DFT results

With MACE-MPA-0 (machine-learned potential), we obtain for ordered GeS₀.₅Se₀.₂₅Te₀.₂₅ (Cm, No. 8) (at 0.5 GPa) a volume per atom of 23.2 Å³/atom.
With r²SCAN+U, we obtain for KVOF₃ (Pnma, No. 62) a me* along b of 5.2 m0.
Calculations on Y₃Pd₂PtSn₃ (P6̄2m, No. 189) with r2SCAN meta-GGA yield a R at λ = 450 nm of 45 %, a R at λ = 550 nm of 45 %, a R at λ = 633 nm of 52 % and a R at λ = 650 nm of 55 %.
With HSE06 hybrid DFT, we obtain for Al on Zr's site next to Ta on Hf's site in HfZrO4 (Pc) (an ordered alloy) (remark: some electrons of Al_Zr–Ta_Hf(-5) may be the host's own; Al_Zr–Ta_Hf(-5) may not be converged; shallow levels aren't counted) a lowest stable q of -5 e.
With HSE06 hybrid DFT, we obtain for Na₃TcCl₇ (Cm, No. 8) a calculated Eg (direct) of 3.20 eV.
With r2SCAN meta-GGA, we obtain for ScHf₂Sn₂ (P4/mbm, No. 127) a 5p-projected electron count per Sn site in the occupied bands of 3.0 and an EF-referenced center of mass of the occupied Sn 5p partial DOS of -2.97 eV.
Calculations on Ba2AgAu (Pmc21) with r2SCAN meta-GGA yield a lightness in the CIE L*a*b* color space of 76, a CIELAB a* of 2, a color parameter b* of 5 and a C* of 6.
Calculations on SrTi(BO₃)₂ (R3̄, No. 148) with HSE06 hybrid DFT yield a formation energy of -2.93 eV/atom.
With r²SCAN+rVV10 with HSE06 band edges, we obtain for V on Zn's site in CdZn4Te4Se (Imm2) (site 4d at 0 0.4 0.03) a no-phonon line energy for electron trapping by the defect in charge state +1 of 1.17 eV, a relaxation energy for electron capture in charge state +1 of 0.24 eV, a mean phonon energy of the q → q − 1 electron-capture transition with q = +1 of 18 meV, a S (Huang–Rhys, lower bound) for e⁻ capture at q = +1 of 13.5, a classical barrier for nonradiative electron capture in the +1 charge state of 0.88 eV and a peak photon energy emitted if electron capture by the +1 charge state is radiative of 0.92 eV.
Calculations on joséite-B (Bi₄Te₂S) with PET-OMat-S+D3(BJ) (machine-learned potential) (remark: without LO-TO splitting) yield a highest-frequency Γ mode without LO–TO splitting of 189 cm-1.
Calculations on Ti₄Sn₂N (Pbam, No. 55) with r2SCAN meta-GGA yield a N(EF) with SOC of 0.84 per eV per atom.
With r2SCAN meta-GGA, we obtain for Y₂RuZn₂ (Immm, No. 71) a lightness in the CIE L*a*b* color space of 75, a CIELAB a* of 2, a color parameter b* of 0.00 and a C* of 2.
With r2SCAN meta-GGA, we obtain for MgHfNi₂Bi₂ (I4̄2d, No. 122) a bulk modulus B0 of 99 GPa.
Calculations on Gd₃Si₂O₆Cl₅ (C2/m, No. 12) with an estimate of Ce³⁺'s light (r²SCAN+U ΔSCF and a learned potential's force constants) yield an estimated Stokes shift of the Ce³⁺ emission of 0.20 eV and an estimated PL linewidth of each Ce(III) doublet component at T = 300 K of 183 meV.
Calculations on C₁₀H₁₀Br₂N₂ (P1̄, No. 2) (at 4 GPa) with DFT-LDA yield a calculated electronic band gap of 0.76 eV.
With r2SCAN meta-GGA, we obtain for Sr₂WN₃ (P1̄, No. 2) a ⟨V_Bader⟩(Sr) of 18.0 Å3, a ⟨V_Bader⟩(W) of 13.9 Å3 and a ⟨V_Bader⟩(N) of 17.9 Å3.
With r²SCAN+U+rVV10, we obtain for Cr(NH3)4ICl2 (C2/m) a first-order pressure coefficient of the electronic gap of 60.4 meV/GPa, a calculated band gap volume deformation potential of -1.04 eV, a calculated logarithmic volume derivative of the minimum direct bandgap of -1.18 eV, a logarithmic derivative of the magnetic moment with respect to volume of 0.03 and a bulk modulus B of 17.2 GPa.
With r²SCAN+U, we obtain for Ni₃Cr₂O₈ (C222₁, No. 20) (remark: may be too low, without LO-TO splitting) a phonon cutoff frequency of 887 cm-1.
Calculations on CrO₂ (Pmmn, No. 59) with r²SCAN+rVV10 fit to orders, Monte Carlo yield a magnetic ordering temperature from energy mapping of 719 K.
With HISS+SOC, we obtain for Ca₃Ta₂O₈ (C2/m, No. 12) a calculated electronic band gap of 6.47 eV.
Calculations on K₂CoO₂ (P2₁/c, No. 14) with r²SCAN+U and HSE06 yield a frequency ω of the strongest infrared-active mode of 691 cm-1, a maximum IR mode intensity of 447 km/mol, a ΣI_IR of 1507 km/mol and a maximum polar-mode LO frequency ωLO of 752 cm-1.
With r2SCAN meta-GGA, we obtain for Rh₂CuSb (I4/mmm, No. 139) an absorptive part of the interband relative permittivity at 3 eV of 10 and an absorptive part of the interband relative permittivity at 5 eV of 6.4.
With r²SCAN+U, we obtain for Cs₂RbCeCl₆ (Fm3̄m, No. 225) a calculated Eg (direct) of 2.17 eV.
Calculations on Al_Hf in HfS₂ (R3̄m, No. 166) with HSE06 hybrid DFT (remark: further charges may be stable) yield a (1+/1−) defect level above the top of the valence band of 0.26 eV and a (1+/1−) defect level below the bottom of the conduction band of 1.56 eV.